Computed values

Formula & Space group & System & Functional & Remark & Result & measured \\
\hline
alpha-ZrNCl & Pmmn & (001) surface & r²SCAN+rVV10 & - & surface energy per unit area 0.11 J m⁻² & - \\
triclinic Nb$_{2}$Mo$_{2}$W$_{2}$IrPt & P1, No. 1 & SL with (m, n) = (2, 2) & r2SCAN & - & E$_{f}$ -0.19 eV/atom & - \\
orthorhombic Rb$_{3}$UTaO$_{7}$ & Cmcm, No. 63 & - & r2SCAN & - & static dielectric constant ε$_{0}$ 18.0 & - \\
Janus SnSSe & P3m1 & sheet, 4 layers & PBE+D3(BJ) & - & cleavage energy E$_{cl}$ 0.37 J m⁻² & - \\
ZrCo3B2 & P6/mmm & no spin & r2SCAN & - & mass density 7.90 g cm⁻³; cohesive energy 5.85 eV/atom; N(E$_{F}$) 0.49 per eV per atom & - \\
triclinic ordered BiAsTe$_{0.5}$S$_{2.5}$ & P-1, No. 2 & - & r²SCAN+D4 & - & mass density 5.43 g cm⁻³ & - \\
monoclinic HgO & C2/c, No. 15 & - & PBEsol, harmonic & - & lowest Γ-point optical phonon frequency (PBEsol, negative if imaginary) 58 cm-1; highest Γ-point phonon frequency without LO-TO splitting (PBEsol) 580 cm-1; PBEsol frequency of the softest cell-doubling mode (negative values denote imaginary modes) 19 cm-1; GGA-PBEsol frequency of the leading phonon instability (negative, 0 if absent) 0 cm-1; maximum phonon frequency (PBEsol) 656 cm-1; average phonon wavenumber in GGA-PBEsol 230 cm-1 & - \\
Ni2TmGe & Pnma & - & r2SCAN & - & mass density 9.80 g cm⁻³; energy relative to competing phases 31 meV per atom; N(E$_{F}$) 0.37 per eV per atom & - \\
trigonal ordered AlP$_{0.5}$As$_{0.5}$ & P3m1, No. 156 & (0001) in-plane biaxial strain of +3.6% & PBE & - & volume per atom 23.4 A^3/atom & - \\
ScAlN2 & P-4m2 & -1% biaxial strain in the (001) plane & PBE & - & computed minimum direct energy gap 2.965 eV & - \\
monoclinic WSe$_{4}$ & Cm, No. 8 & - & r²SCAN+D4 & - & m*$_{DOS}$,e 0.69 m_e; minimum CB to CB+1 separation ΔE$_{min}$ around the CBM 0.21 eV; effective electron mass m$_{n}$* in the direction of lowest mass 0.34 m_e; m*$_{e}$ along the heaviest axis 1.15 m_e; energy separation to the next conduction band at the CBM 0.34 eV; hole density-of-states effective mass 2.27 m_e & - \\
monoclinic PdP$_{2}$(100) surface & C2/c, No. 15 & - & learned potential, on a structure that it relaxed and DFT didn't & - & carbon adatom adsorption energy E$_{ad}$ predicted by an ML potential on its own relaxed structure 5.06 eV; E$_{ads}$(CH$_{3}$) from MLIP relaxation -0.54 eV; difference in adsorption energies (C minus CH$_{3}$) from geometry optimisation with a machine-learned force field 5.60 eV & - \\
wurtzite MgSe & P63mc & - & revTPSS & - & computed minimum direct energy gap 2.895 eV & MgSe (zinc blende, F-43m): band gap = 4.05 eV (300 K) \\
cubic Ag$_{3}$AsO$_{4}$ & P-43n, No. 218 & - & r2SCAN & - & computed direct gap E$_{g}$^dir 0.22 eV & band gap = 1.6 eV (powder) \\
tetragonal In$_{2}$AlN$_{3}$ & I-4m2, No. 119 & - & PBEsol0 & - & computed band gap E$_{g}$ 2.05 eV & - \\
orthorhombic Be$_{7}$TaO$_{9}$F & P222$_{1}$, No. 17 & - & r2SCAN & - & magnetic moment per atom 0.00 μB per atom & - \\
GaAs, doped with 10^19 cm⁻³ Mg and 10^17.5 cm⁻³ O, grown at 875 °C with anion share 0.5 & - & - & VASP (PBEsol) & - & log10 hole carrier concentration (cm-3) 18.99; compensating charge density (log10 of the value in cm⁻³) 14.93; supersaturation in energy terms 0.973 eV & - \\
rock-salt ScN & Fm-3m, No. 225 & under 1.5 GPa pressure & PET-OMAD-S (machine-learned potential) & - & volume per atom 11.0 A^3/atom & ScN (Fm-3m) at ambient pressure: volume = 10.94 Å³/atom (diffraction) \\
hexagonal TaTiCo$_{6}$ & P-6m2, No. 187 & - & LDA & - & DOS within ~0.2 eV of E$_{F}$ 1.177 states/eV per atom & - \\
Eu2ZnH4I2 & C2 & - & r2SCAN & - & E$_{f}$ -0.85 eV/atom & - \\
cubic Ca$_{2}$FeH$_{6}$ & Fm-3m, No. 225 & - & QSGW with the vertex & - & QP energy gap at the vertex-corrected QSGW level 3.50 eV; vertex-corrected QSGW direct band gap 3.50 eV & - \\
InGa4As3Sb2 & Imm2 & (010) surface, 6.4 Å film & PBE & - & surface energy per unit area 0.50 J m⁻² & - \\
orthorhombic HfNBr & Pmmn, No. 59 & - & r²SCAN+D4 & - & m*$_{DOS}$,e 1.41 m_e; minimum CB to CB+1 separation ΔE$_{min}$ around the CBM 1.07 eV; effective electron mass m$_{n}$* in the direction of lowest mass 0.32 m_e; energy separation to the next conduction band at the CBM 1.16 eV; hole density-of-states effective mass 1.36 m_e; smallest energy separation to the next band among states near the valence band maximum 0.65 eV & - \\
orthorhombic Pb(HCO$_{2}$)$_{2}$ & P2$_{1}$2$_{1}$2, No. 18 & - & r2SCAN & - & E$_{f}$ -1.03 eV/atom & - \\
tetragonal InPS$_{4}$ & I-4, No. 82 & - & r2SCAN & - & E$_{f}$ -0.49 eV/atom & - \\
InAl2PAs2 & I-4m2 & +1.5% biaxial strain in the (001) plane & PBEsol+D3(BJ) & - & electron band mass 0.13 m_e & - \\
rock-salt LaS & Fm-3m & - & PBE & - & elastic Debye temperature θ$_{D}$ 291.9 K & Debye temperature = 276 K (NaCl type, calorimetric, from specific heat at helium temperatures) \\
rhombohedral KYO$_{2}$ & R-3m, No. 166 & - & r²SCAN+rVV10 & - & magnetic moment per atom 0.00 μB per atom & - \\
orthorhombic NaMnSb & Pnma, No. 62 & - & r²SCAN+rVV10 & - & mass density 4.69 g cm⁻³; energy relative to competing phases 50 meV per atom; cohesive energy 2.91 eV/atom & NaMnSb (Cu2Sb type, P4/nmm): density = 4.39 g/cm³ (measured density) \\
orthorhombic FeSiN$_{2}$ & Pna2$_{1}$, No. 33 & - & r2SCAN & - & mass density 4.49 g cm⁻³; energy relative to competing phases 72 meV per atom; cohesive energy 5.45 eV/atom & - \\
tetragonal In$_{2}$GaN$_{3}$ & I4/mmm, No. 139 & - & PBEsol & - & G$_{H}$ 110.2 GPa; Hill-averaged Young's modulus 276.1 GPa; C11 355.2 GPa; C12 75.46 GPa; C13 131.1 GPa & - \\
tetragonal HfTaCN & P4/mmm, No. 123 & fixed TiTaCN cell & PBEsol & without LO-TO splitting & maximum zone-center phonon frequency (no LO-TO splitting) 710 cm-1 & - \\